First-principles data

PaSbTe (I4/mmm), spin-unpolarized by r2SCAN+rVV10 => density ρ 9.64 g cm⁻³, E_coh per atom 4.84 eV per atom, DOS at the Fermi level 1.525 per eV per atom
SrAl2ThO6 (P4/mmm) by r2SCAN => density ρ 7.29 g cm⁻³, E_compound − E_competing phases 41 meV per atom, E_coh per atom 6.74 eV per atom
ScSeBr (Pmmn) by rev-vdW-DF2 => density ρ 4.24 g cm⁻³, E_compound − E_competing phases 4 meV per atom
antifluorite rubidium telluride by PBEsol => density ρ 3.299 g cm⁻³, mean distance to the closest neighbouring atom 3.654 Å, lattice parameter a 8.439 Å, average nearest-neighbor distance at the 4-coordinate Rb site 3.654 Å; vs expt.: a = 8.49 Å (powder); Rb2Te (phase not stated): density = 3.62 g/cm³ (pycnometric)
silver iodide (Fm-3m) by r2SCAN+rVV10 => density ρ 6.98 g cm⁻³, E_compound − E_competing phases 13 meV per atom, E_coh per atom 2.57 eV per atom; vs expt.: AgI (iodargyrite, P63mc): density = 5.69 g/cm³; AgI (phase not stated): cohesive energy = 109 kcal/mol, or 2.36 eV per atom (four-coordinate structure)
LuCu4In (F-43m) by r2SCAN => density ρ 10.07 g cm⁻³, E_compound − E_competing phases -60 meV per atom, E_coh per atom 4.03 eV per atom, DOS at the Fermi level 0.09 per eV per atom
CaAl6 (Pm-3m) by r2SCAN => density ρ 1.469 g cm⁻³, mean distance to the closest neighbouring atom 2.731 Å, lattice parameter a 6.112 Å, average nearest-neighbor distance at the 5-coordinate Al site 2.566 Å
Ag7ZrF15 (R3m) by r2SCAN => density ρ 5.62 g cm⁻³, E_compound − E_competing phases 14 meV per atom, E_coh per atom 3.57 eV per atom, DOS at the Fermi level 0.30 per eV per atom
La2(CN2)3 (C2/m) by r2SCAN => density ρ 4.00 g cm⁻³, E_compound − E_competing phases -335 meV per atom, E_coh per atom 6.33 eV per atom
TiVO3 (R-3) by r2SCAN+U => density ρ 4.65 g cm⁻³, E_compound − E_competing phases -47 meV per atom
RbAu2Br3 (Imm2) by r2SCAN+rVV10 => density ρ 6.15 g cm⁻³, E_compound − E_competing phases 134 meV per atom, E_coh per atom 2.82 eV per atom
DyTaRh6 (Fm-3m) by r2SCAN => density ρ 13.17 g cm⁻³, E_compound − E_competing phases 44 meV per atom, DOS at the Fermi level 0.58 per eV per atom